Simulation summary

| compound | space group | system | functional | remark | result | experimental value |
|---|---|---|---|---|---|---|
| G-phase Co₁₆Sc₆Si₇ | - | - | r2SCAN | metallic, and in good metals electrons carry most of the heat | bulk/shear modulus ratio 1.68; longitudinal sound velocity v_L 6.73 km s⁻¹; S-wave velocity V_S 3.88 km s⁻¹; mean sound speed 4.31 km s⁻¹; Debye temperature T_D 550 K; glass limit of κ_lat 1.5 W m⁻¹ K⁻¹ | - |
| FeGaMn₂ | P4/mmm | - | HSE06 | - | net magnetization 2.4 μ_B/atom | FeGaMn2 (tetragonal Heusler (D0_22-type), I4/mmm): saturation moment per atom 0.1775 μB (5 K, magnetometry) |
| BiC₂Y₄Zn | P6̄m2 | - | r2SCAN | - | a-axis length 3.674 angstrom; cell length c 15.01 angstrom | - |
| Ca4P2Te | I-42d | holes | HSE06+SOC | - | (S²σ/τ)_max at T = 300 K 4.6 ×10¹⁰ W/(m K² s); (S²σ/τ)_max at T = 600 K 14 ×10¹⁰ W/(m K² s); (S²σ/τ)_max at T = 900 K 24 ×10¹⁰ W/(m K² s) | - |
| Mo₂S₂Se₄Ti | P3m1 | - | r²SCAN+SOC | The undoped crystal's own electrons and holes change the coefficient by 10 μV/K or more up to 10²⁰ per cm³ at 300 K, up to 10²⁰ at 600 K and up to 10²¹ at 900 K, and the second set's often at heavier doping and lower temperature too. Those values, of which some even have their sign reversed, hang on the overlap, and on giving electrons and holes the same relaxation time. r2SCAN can close a real gap. HSE06 gives these bands a gap of 0.05 eV | Seebeck coefficient S (undoped, DOS scattering, 300 K) 89 μV K⁻¹; Seebeck coefficient S (undoped, DOS scattering, 600 K) 57 μV K⁻¹; Seebeck coefficient S (undoped, DOS scattering, 900 K) 49 μV K⁻¹ | - |
| calcium metavanadate (CaV₂O₆) | C2/m | - | r2SCAN | - | average vibrational frequency of the calcium atoms 205 cm⁻¹; average vibrational frequency of the vanadium atoms 387 cm⁻¹; average vibrational frequency of the oxygen atoms 438 cm⁻¹ | - |
| Hf₂Se₁₀Zr₃ | C2/m | - | HSE06+D3 | - | calculated E_g^dir 1.155 eV | - |
| heidornite (B₅Ca₃ClH₂Na₂O₁₈S₂) | - | F_{O} center, site 8f at 0.15 0.14 0.27 | HSE06 | - | charge-state transition level (-1/+1) referenced to the VBM 5.23 eV; charge-state transition level (-1/+1) under the CBM 2.28 eV | - |
| AgAsCs₂ | Cmcm | +3% biaxial strain in the (001) plane | r²SCAN+D4 | - | volume per atom 38 Å^3/atom | - |
| F-43m AlP(110) on P42/mnm MgF2(100) | - | - | r²SCAN+rVV10 | - | work of interfacial separation 0.89 J m⁻²; smallest cross-interface atomic separation 1.77 angstrom; interface dipole barrier 0.53 eV | - |
| Al4NAs3 | Amm2 | +1% biaxial strain in the (001) plane | SevenNet-l3i5 (machine-learned potential) | - | strain-induced change in total energy 0.868 meV per atom; mean in-plane stress (negative in compression) 0.706 GPa | - |
| CClNp | C2/m | - | r²SCAN+rVV10 | - | volume per atom 21 Å^3/atom | - |
| Be2SnGeP4 | I-4 | - | HSE06 with spin-orbit coupling where it matters, at 300 K | - | density of states effective mass of holes calculated with the HSE06 hybrid functional 0.46 m_e | - |
| K₂PdTe₂ | Immm | - | r²SCAN+rVV10 | - | calculated energy band gap 0.6 eV | - |
| B₄Cr₃Si | Pmmm | - | r2SCAN | - | highest magnetic moment on any atom 1.62 μ_B; saturation magnetisation μ_0M_s 0.00 T; absolute value of the spin polarization at E_F 0.00 %; energy by which FM order is favored over the best competing order -45 meV per magnetic atom | - |
| 4H-silicon carbide | P6₃mc | Ge_{Si} center | HSE06 | shallow levels aren't counted | q (only stable state) 0 e | - |